{"formula": "Ca₆NAsBi₂", "sg": "Fm-3m, no. 225", "xc": "ωB97X", "calculated bandgap energy [eV]": 4.2}
{"formula": "RbTiVS₄", "sg": "Cm, no. 8", "xc": "HSE06", "calculated direct gap E_g^dir [eV]": 1.14}
{"formula": "Ni₃Cr₂O₈", "sg": "C222₁, no. 20", "xc": "r²SCAN+U", "root-mean-square displacement of nickel atoms along a at 298 K [Å]": 0.067, "u_rms(Ni) along b at 298 K [Å]": 0.071, "rms displacement of Ni along c at 298 K [Å]": 0.068, "root-mean-square displacement of chromium atoms along a at 298 K [Å]": 0.063, "u_rms(Cr) along b at 298 K [Å]": 0.059, "rms displacement of Cr along c at 298 K [Å]": 0.061}
{"formula": "MgNi₆Al₅", "sg": "Immm, no. 71", "xc": "r²SCAN", "Ni 3d orbital occupancy per atom": 9.0, "mean energy of the filled nickel 3d states measured from the Fermi level [eV]": -2.27, "Al 3p orbital occupancy per atom": 2.5, "mean energy of the filled aluminum 3p states measured from the Fermi level [eV]": -4.30}
{"formula": "BaSrCrTaO6", "sg": "F-43m", "case": "at 8 GPa", "xc": "HSE06", "remark": "not the ground state", "lowest optical phonon frequency at Γ (imaginary shown as negative) [1/cm]": 78.39}
{"formula": "MgTi₂Pt₄Zn", "sg": "R-3m, no. 166", "xc": "r²SCAN", "atomic volume [A^3/atom]": 15}
{"formula": "La₂Fe₂O₇", "sg": "Fd-3m, no. 227", "xc": "r²SCAN+U", "ρ [g/cm3]": 5.94}
{"formula": "YScO₃(100)/SiC(110) [F-43m] interface", "xc": "r²SCAN+rVV10 with HSE06 band edges", "ΔE_v (film relative to the substrate) [eV]": -2.86, "ΔE_c (film relative to the substrate) [eV]": 1.22}
{"formula": "C₇H₁₆ClN₃SSn", "sg": "P-1, no. 2", "xc": "r²SCAN+rVV10", "V_zz at the Cl nucleus [×10²¹ V/m²]": 11.0, "(V_xx − V_yy)/V_zz at the Cl site": 0.10, "magnitude of C_Q(Cl) [MHz]": 21.8, "highest Cl NQR frequency [MHz]": 10.9}
{"formula": "TlAgI₂", "sg": "I4/mcm, no. 140", "xc": "r²SCAN+rVV10", "average Tl vibrational frequency ω_av [1/cm]": 37, "average Ag vibrational frequency ω_av [1/cm]": 64, "average I vibrational frequency ω_av [1/cm]": 74}
{"formula": "LaY2Co4Ga2", "sg": "C2/m", "case": "+1.5% uniaxial strain along [001]", "xc": "PBEsol", "atomic volume [A^3/atom]": 18}
{"formula": "ceria (CeO2)", "sg": "Fm-3m", "case": "at 600 K", "xc": "r²SCAN", "median phonon mean free path for heat conduction [nm]": 3.7, "median heat-carrier speed [km s⁻¹]": 3.8, "thermal-conductivity-weighted median phonon lifetime [ps]": 1.4}
{"formula": "Nb3Te4", "sg": "P63/m", "experiment": "bulk modulus 70 GPa (synchrotron powder X-ray diffraction in a diamond anvil cell)", "xc": "r²SCAN+rVV10", "bulk modulus K [GPa]": 66}
{"formula": "CaY₂Ag₂O₅", "sg": "Pmmn, no. 59", "xc": "r²SCAN", "atomic volume [A^3/atom]": 15}
{"formula": "Cs4Fe3AuAl3H18", "sg": "P-1", "xc": "the Bethe-Salpeter equation (on r²SCAN's bands)", "BSE binding energy of the lowest singlet exciton [eV]": 1.517, "energy difference ΔE between the first non-dark singlet state and the lowest singlet state [meV]": 1147, "singlet–triplet energy gap ΔE_ST [meV]": 459.8}
{"formula": "Cu3AsSe2S2", "sg": "Fmm2", "xc": "r²SCAN", "V_zz at the S nucleus [×10²¹ V/m²]": 17.3, "(V_xx − V_yy)/V_zz at the S site": 0.00, "magnitude of C_Q(S) [MHz]": 29.1, "highest S NQR frequency [MHz]": 14.5}
{"formula": "CaPtIn(210)", "sg": "Pnma, no. 62", "case": "outermost layer Pt, subsurface Ca", "xc": "r²SCAN", "work function φ [eV]": 3.6}
{"formula": "Mn", "sg": "Cmcm, no. 63", "xc": "r²SCAN + spin-orbit coupling", "magnetic anisotropy energy (MAE) [meV per magnetic atom]": 0.080}
{"formula": "Ce₂(C₃H₂O₆)₃·6H₂O", "sg": "R32, no. 155", "xc": "r²SCAN+rVV10 shifted to the HSE06 gap", "long-wavelength index of refraction": 1.51, "ion-clamped dielectric constant": 2.27, "index of refraction n for 589 nm light": 1.52, "long-wavelength refractive-index anisotropy": 0.035, "birefringence at 589 nm": 0.037, "Abbe's number": 71}
{"formula": "Y3CuSnSe7", "sg": "P63", "experiment": "density 5.8564 g/cm³ (hexagonal, calculated from X-ray cell)", "xc": "r²SCAN", "energy above the ground-state hull [meV per atom]": 31, "cohesive energy per atom [eV per atom]": 4.59, "ρ [g/cm3]": 5.66, "formation energy with SOC [eV per atom]": -1.483}
{"formula": "Ti₂MnCo", "sg": "Fm-3m, no. 225", "case": "double counting: fixed, bands: r2scan, kelvin: 600", "xc": "r²SCAN+DMFT at 600 K with a fixed double counting", "magnetic-ion contribution to the states at the poorer edge of the DMFT gap (0 if there is no gap or a wide band sets it) [%]": 0.00}
{"formula": "monoclinic HfO₂", "case": "H–N defect pair (Hᵢ–Nᵢ)", "xc": "PBE0", "remark": "H_i–N_i can rearrange into a lower defect; N_i can rearrange into a lower defect", "association energy for Hᵢ• + Nᵢ••• ⇌ (Hᵢ-Nᵢ)•••• (positive = bound) [eV]": -0.34, "association energy for Hᵢ• + Nᵢ•• ⇌ (Hᵢ-Nᵢ)••• (positive = bound) [eV]": -0.14, "association energy for Hᵢ• + Nᵢ• ⇌ (Hᵢ-Nᵢ)•• (positive = bound) [eV]": 0.07, "association energy for Hᵢ• + Nᵢ′ ⇌ (Hᵢ-Nᵢ)× (positive = bound) [eV]": 1.01}
{"formula": "Pb₂CuO₂Cl₂", "sg": "I4/mmm, no. 139", "xc": "r²SCAN+U+rVV10", "V_zz at the Pb nucleus [×10²¹ V/m²]": -3.85, "(V_xx − V_yy)/V_zz at the Pb site": 0.00, "V_zz at the Cu nucleus [×10²¹ V/m²]": -12.5, "(V_xx − V_yy)/V_zz at the Cu site": 0.00, "magnitude of C_Q(Cu) [MHz]": 66.6, "highest Cu NQR frequency [MHz]": 33.3}
{"formula": "YInTeS", "sg": "R3m", "xc": "r²SCAN", "n (E ⊥ c)": 2.977, "refractive index for light polarized along the c axis": 3.197}